Computed values

When Cl on O's site in SmOF (R-3m) is calculated with r2SCAN with HSE06 band edges, the unpaired-spin count for q = +1 is 0.00, the unpaired-spin count for q = 0 is 1 and the unpaired-spin count for q = -1 is 0.00.

We ran r2SCAN+rVV10 on Nb5S8 (C2/m, no. 12) and found that its volumetric mass density is 5.05 g/cm3.

We ran r2SCAN+U and HSE06 on CoFeF5 (Immm, no. 71) and found that its maximum polar-mode LO frequency ω_LO is 751 cm-1.

We ran r²SCAN on Li23Mg6V3N16 (I-43m, no. 217) (remark: the magnetic order is undecided) and found that its maximum on-site magnetic moment is 0.48 μ_B, its saturation magnetisation μ_0M_s is 0.05 T, its abs((N_↑ − N_↓)/(N_↑ + N_↓)) at E_F is 100 % and its magnetic energy difference ΔE = E_other − E_FM (lowest-energy other order) is 4 meV per magnetic atom.

In the lab, BeCl2 (Ibam) shows a volume of 22.58 Å³/atom (diffraction). We ran rVV10 on SiS2-type BeCl2 and found that its mean atomic volume is 22 Å³ per atom.

We ran GGA-PBEsol on BaAgInGa2 (Imm2) and found that its average DOS within approximately ±0.2 eV of the Fermi level is 0.403 states/eV per atom.

When an arsenic vacancy in CaAs2O6 (P-31m, no. 162) (in the growth that favours it most) is calculated with r2SCAN with HSE06 band edges, the defect formation energy of the +2 charge state for E_F at the valence band edge is 6.07 eV, the defect formation energy of the +1 charge state for E_F at the valence band edge is 6.96 eV, the defect formation energy of the 0 charge state for E_F at the valence band edge is 8.14 eV, the defect formation energy of the -1 charge state for E_F at the valence band edge is 10.97 eV and the defect formation energy of the -2 charge state for E_F at the valence band edge is 14.81 eV.

When a (100)-oriented surface of A15 Nb3Si (Pm-3n, no. 223) is calculated with r²SCAN, the E_surf is 2.3 J/m2.

When stannite-type CuZn2InSe4 is calculated with full matrix elements in PBEsol, on HSE06's bands, the electron mobility calculated with full electron–phonon matrix elements is 1900 cm2/V·s.

We ran r²SCAN on Zr4NS5 (C2/m, no. 12) and found that its average Bader volume of Zr is 12.7 Å³, its average Bader volume of N is 14.2 Å³ and its average Bader volume of S is 25.2 Å³.

When MgNi2RhN (P4/mmm, no. 123) is calculated with r²SCAN, the density of states at the Fermi level is 0.79 per eV per atom.

We ran HSE06+SOC on SrIn2P2 (R-3m, no. 166) and found that its intrinsic electrical conductivity divided by the relaxation time at 600 K is 0.00022 ×10¹⁸ per Ω m s and its intrinsic electrical conductivity divided by the relaxation time at 900 K is 0.0091 ×10¹⁸ per Ω m s.

We ran r²SCAN on LiEuCo4P4 (P4/mmm, no. 123) and found that its color coordinate L* is 75, its a* value is 1, its CIE b* is 8 and its CIE 1976 a,b chroma is 8.

When KLaPt2O6 (Pmn21) is calculated with r²SCAN, the mean atomic volume is 13 Å³ per atom.

When Sr2NpO4 (Pbam, no. 55) is calculated with r²SCAN, the energy above the convex hull is 0.0 meV/atom, the cohesive energy is 6.07 eV per atom, the volumetric mass density is 6.94 g/cm3 and the spin-orbit-corrected formation energy per atom is -3.331 eV per atom.

When gallium-site boron (next to 3 N) in GaAlNAs (Cm, no. 8) (1 in 9) is calculated with GGA-PBEsol, the average DOS within approximately ±0.4 eV of the Fermi level is 0.057 states/eV per atom.

When AgAuIn4 (P-3m1, no. 164) (4 + 4 superlattice) is calculated with SOGGA (remark: doubtful: it includes the strain energy of another functional's geometry), the formation energy is 0.0 eV per atom.

We ran HSE06+SOC on electrons in AuO (C2/c) and found that its Seebeck coefficient α for a doping density of 1e+18/cm³ at 600 K is 33 μV K⁻¹, its Seebeck coefficient α for a doping density of 1e+19/cm³ at 600 K is 22 μV K⁻¹, its Seebeck coefficient α for a doping density of 1e+20/cm³ at 600 K is -81 μV K⁻¹ and its Seebeck coefficient α for a doping density of 1e+21/cm³ at 600 K is -86 μV K⁻¹.

We ran r2SCAN with HSE06 band edges on an oxygen vacancy in Ba3Nb2O2(PO4)4 (P-1, no. 2) (site 2i at 0.05 0.19 0.22) (remark: further charges may be stable) and found that its double donor level (1+/2+) above E_v is 3.00 eV, its double donor level (1+/2+) below E_c is 1.90 eV, its donor level (0/1+) above E_v is 3.71 eV, its donor ionization energy (0/1+) is 1.18 eV, its acceptor ionization energy (1-/0) is 4.12 eV and its acceptor level (1-/0) below E_c is 0.77 eV.

When Pb3V2O8 (P21/c) is measured, the formation enthalpy is -2374 kJ/mol (298 K). When alpha-Pb3V2O8 is calculated with r²SCAN, the energy above the convex hull is 0.0 meV/atom, the cohesive energy is 5.19 eV per atom, the volumetric mass density is 7.11 g/cm3 and the spin-orbit-corrected formation energy per atom is -1.998 eV per atom.

We ran r²SCAN on ScAg2Zn3 (P6/mmm, no. 191) and found that its mean atomic volume is 17 Å³ per atom.

We ran r2SCAN+rVV10 on HgCd2Cl6 (C2/m, no. 12) and found that its energy above the convex hull is 11 meV/atom, its cohesive energy is 2.48 eV per atom, its volumetric mass density is 4.73 g/cm3 and its spin-orbit-corrected formation energy per atom is -1.217 eV per atom.

We ran r²SCAN on LaTiAsO2 (Cmcm, no. 63) and found that its As 4s electron count per atom (filled states) is 1.6, its mean energy of the filled arsenic 4s states measured from the Fermi level is -10.69 eV, its As 4p electron count per atom (filled states) is 3.8, its mean energy of the filled arsenic 4p states measured from the Fermi level is -2.46 eV, its O 2p electron count per atom (filled states) is 4.8 and its mean energy of the filled oxygen 2p states measured from the Fermi level is -3.97 eV.

We ran r²SCAN on Rb2Zn3O4 (C2/c, no. 15) (remark: without LO-TO splitting) and found that its highest-frequency Γ mode without LO–TO splitting is 615 cm-1.

When LaY2Pt (Pnma, no. 62) is calculated with r²SCAN, the saturation magnetisation μ_0M_s is 0.078 T and the spin polarisation at the Fermi level is 26 %.

We ran r²SCAN on GePN3 (P2_1, no. 4) and found that its total (electronic + ionic) dielectric constant is 9.

When Ba2Co(OH)6 (P2_1/c, no. 14) is calculated with r2SCAN+U and HSE06, the maximum polar-mode LO frequency ω_LO is 3719 cm-1.

When Cs2PbAt2Cl2 (I4/mmm, no. 139) is calculated with r2SCAN+rVV10, the average QTAIM charge of Cs is 0.84 e, the average QTAIM charge of Pb is 1.15 e, the average QTAIM charge of At is -0.66 e and the average QTAIM charge of Cl is -0.75 e.

We ran r²SCAN on NbAu6Ag (C2/m, no. 12) (-3.6% uniaxial strain along [001]) and found that its average DOS within approximately ±0.2 eV of the Fermi level is 0.432 states/eV per atom, its E_strained − E_unstrained is 4.428 meV/atom and its uniaxial stress (+ tensile, − compressive) is -2.145 GPa.

We ran r²SCAN on Cu2O(PO4) (Pnnm) and found that its formation energy is -1.4 eV per atom.

When a film of orthorhombic Ti6Ge5(011) on tetragonal PbTiO3(210) is calculated with r2SCAN+rVV10 with HSE06 band edges (remark: this method failed a lab check: a barrier's change between two metals on one substrate), the n-type Schottky barrier height is 0.48 eV and the p-type Schottky barrier height is 2.37 eV.

When Ba3Sr7Ca2 (Cmmm, no. 65) is calculated with r²SCAN, the Ba 5d partial density of states at the Fermi level per eV per Ba atom is 0.90, the Sr 4d partial density of states at the Fermi level per eV per Sr atom is 0.64 and the Ca 3d partial density of states at the Fermi level per eV per Ca atom is 0.52.